DFT results

When AlLiO2 (P41212) is measured, the thermal conductivity is 13.5 W/(m K) (300 K, experimental value quoted from Ortiz et al.).
Q: What does Boltzmann equation in PET-OMat, on a structure that the potential relaxed and DFT didn't give for AlLiO₂ (R-3m) (temperature: 300)?
A: The mean lattice thermal conductivity at 300 K by the Boltzmann equation in a learned potential is 16.72 W/(m K), the lattice thermal conductivity in its best direction at 300 K by the Boltzmann equation in a learned potential is 20.90 W/(m K), the lattice thermal conductivity in its worst direction at 300 K by the Boltzmann equation in a learned potential is 8.36 W/(m K), the ratio of the best direction's lattice thermal conductivity to the worst's at 300 K by the Boltzmann equation in a learned potential is 2.50, the mean lattice thermal conductivity with one isotope of each element at 300 K by the Boltzmann equation in a learned potential is 17.04 W/(m K) and the mean width of the phonons, as a share of their frequency, at 300 K by the Boltzmann equation in a learned potential is 2.15 %.

Q: What does r2SCAN+rVV10 give for (C4H8O2S2)(C4H6O4) (P-1)?
A: The energy above hull is 170 meV/atom, the cohesive energy is 4.41 eV/atom and the density is 1.70 g/cm³.